DFT results

WO(P2O7) in C2/m, electrons by r2SCAN + SOC => highest power factor over relaxation time (300 K) 24 ×10¹⁰ W/(m K² s), highest power factor over relaxation time (600 K) 42 ×10¹⁰ W/(m K² s), highest power factor over relaxation time (900 K) 52 ×10¹⁰ W/(m K² s)
monoclinic Nd2PrK3S6 in C2/m by r2SCAN+rVV10 => distance to the next valence band 0.00 eV
tetragonal PtRbCsCl4Br2 in I-4m2 by r²SCAN => lowest optical phonon at the zone centre (negative if imaginary) 38.43 cm⁻¹
rhombohedral AlInMg2 in R-3m by r²SCAN => plasma frequency 8.86 eV, rms Fermi velocity 13.3 ×10⁵ m/s, resistivity times mean free path 8.78 ×10⁻¹⁶ Ω m², lowest plasma frequency 8.10 eV, highest plasma frequency 9.22 eV, resistivity times mean free path along best axis 8.28 ×10⁻¹⁶ Ω m²
rhombohedral Sc2Bi2SrO7 in R32 by HSE06+BSE => binding energy of the lowest direct exciton 0.820 eV, energy of the lowest bright exciton 3.966 eV, refractive index at 589 nm with excitons 2.091
Ag5Cu3HP4O16 in C2/c by r²SCAN => volume 12 Å³ per atom [observed: volume = 11.91 Å³/atom (293 K, diffraction)]
triclinic Cr3In2F8 in P-1 by r2SCAN+U+rVV10 => net magnetic moment 0.0 μB per atom
tetragonal Ni2YbAs2 in I4/mmm by r²SCAN => volume 16 Å³ per atom
monoclinic RhYLa2O6 in P2_1/c by r²SCAN => field gradient Vzz (La) -12.8 ×10²¹ V/m², field gradient's asymmetry (La) 0.32, quadrupole coupling size (La) 63.5 MHz, highest NQR line (La) 13.5 MHz, field gradient Vzz (Y) 1.42 ×10²¹ V/m², field gradient's asymmetry (Y) 0.48
monoclinic Ga4Au2Ca3 in C2/m by r²SCAN => permittivity at 633 nm (ε1) -5.1, permittivity at 633 nm (ε2) 24
TlCdSbCl6 in P312 by GGA-PBEsol => volume 31 Å³ per atom
Ag2GeS3 in Cmc21 by r2SCAN+D3 => computed band gap 1.0 eV [observed: band gap = 1.98 eV (optical absorption edge)]
orthorhombic magnesium silicon nitride in Pna2_1, under uniaxial strain of -1.2% in the [100] direction by r2SCAN+D3(BJ) => mean electronic relative permittivity 4.073, long-wavelength refractive index (mean over directions) 2.018
orthorhombic Ni5Mn4Si3 in Amm2 by r²SCAN => states at the Fermi level 0.48 per eV per atom
NaGaO2 in I-42d by DD-r2SCANH => computed band gap 6.2 eV
hexagonal Cu2Hf in P6/mmm, (0001) plane strained biaxially by +1.5% by PET-OMat-S (machine-learned potential) => energy relative to the unstrained cell 2.883 meV/atom, mean in-plane stress, positive in tension 2.090 GPa
monoclinic Ga3PTe3 in Cm by HSE06 + SOC => undoped Seebeck coefficient (third, 300 K) -639 μV/K, undoped Seebeck coefficient (third, 600 K) -454 μV/K, undoped Seebeck coefficient (third, 900 K) -380 μV/K
tetragonal Mo5W2V in I4/mmm by r²SCAN => colour CIELAB (L*) 80, colour CIELAB (a*) 2, colour CIELAB (b*) 1, colour CIELAB (C*) 2
Si4S7O in P1, on the lattice of Ge4S7O by HSE06+BSE => binding energy of the lowest direct exciton 0.624 eV, energy of the lowest bright exciton 3.417 eV, refractive index at 589 nm with excitons 2.368
P-62m TaN(11-20) on Fm-3m TaC(100) by r2SCAN+rVV10 => shortest distance across 2.18 Å
Sc3Ti2TaN6 in C2/m by r²SCAN => width of hyperbolic range 0.00 eV, mean interband ε2 from 800 to 2500 nm 13
trigonal CrRbTeO6 in P312, at 10 gigapascals by GGA-PBEsol => volume 13 Å³ per atom
beta-Ga2O3 in C2/m, Cl on O's site next to Sn on Ga's site by HSE => binding energy (positive if they attract) (Fermi level at the host's own trapped hole's level) -0.87 eV, binding energy (positive if they attract) (Fermi level at mid-gap) -0.87 eV, binding energy (positive if they attract) (Fermi level at the conduction band's bottom) -0.87 eV, binding energy (positive if they attract) (between neutral defects) -0.87 eV
monoclinic Ga3AlAg4Se8 in C2 by N12-SX => computed band gap 1.6 eV